DFT results

Q: What does HSE06 give for Al1 Ba2 S2 Sb1 (Pnma, no. 62)?
A: The cell volume per atom is 30.7 Å³ per atom.

Task: estimate the r2SCAN result for Cu6 Pt1 Zn2 (C2/m, no. 12).
Answer: cell volume per atom 12.3 Å³ per atom

Task: estimate the r²SCAN+D3(BJ)-ATM+SOC result for inverse perovskite Ti3InN (-1% biaxial strain in the (001) plane).
Answer: cell volume per atom 14.6 Å³ per atom

Task: estimate the r2SCAN result for Sc2HfTiP4 (P2/m).
Answer: cell volume per atom 17.6 Å³ per atom

Task: estimate the PBEsol result for RbUO3 (Pm-3m).
Answer: cell volume per atom 16.0 Å³ per atom
Measurements on it find a volume of 16.15 Å³/atom (diffraction).

Task: estimate the PBEsol result for MnCo2Sn (Fm-3m).
Answer: cell volume per atom 12.8 Å³ per atom
As measured, MnCo2Sn (Fm-3m) has a volume of 13.57 Å³/atom (diffraction).

Q: What does r²SCAN+D4 give for Se8 Ta1 Zr3 (P-3m1, no. 164)?
A: The cell volume per atom is 25.0 Å³ per atom.

Q: What does r²SCAN+U give for Ni11V8O32 (P-1)?
A: The cell volume per atom is 10.8 Å³ per atom.

Task: estimate the MACE-MPA-0+D3(BJ) (machine-learned potential) result for S2 Se4 Sn2 Ti1 (P-3m1, no. 164) (+3% biaxial strain in the (0001) plane).
Answer: cell volume per atom 24.1 Å³ per atom

Q: What does optPBE-vdW give for C3 N2 Ti6 (C2/m, no. 12) (-1% biaxial strain in the (010) plane)?
A: The cell volume per atom is 10.8 Å³ per atom.

Task: estimate the r2SCAN result for Cu1 Lu1 S4 Zr1 (Imma, no. 74).
Answer: cell volume per atom 21.1 Å³ per atom

Task: estimate the BEEF-vdW result for C4 Mo1 Ta3 (R-3m, no. 166).
Answer: cell volume per atom 11.0 Å³ per atom

Task: estimate the r²SCAN+rVV10 result for Bi1 Cs2 Cu1 (Cmcm, no. 63).
Answer: cell volume per atom 40.8 Å³ per atom

Task: estimate the r2SCAN result for Co3 Fe1 (P6_3/mmc, no. 194).
Answer: cell volume per atom 11.1 Å³ per atom

Q: What does PBEsol give for BaAu3Ni2 (P6/mmm)?
A: The cell volume per atom is 18.5 Å³ per atom.

Task: estimate the r2SCAN result for Cu1 La1 Mg1 Pd1 (R3m, no. 160).
Answer: cell volume per atom 21.5 Å³ per atom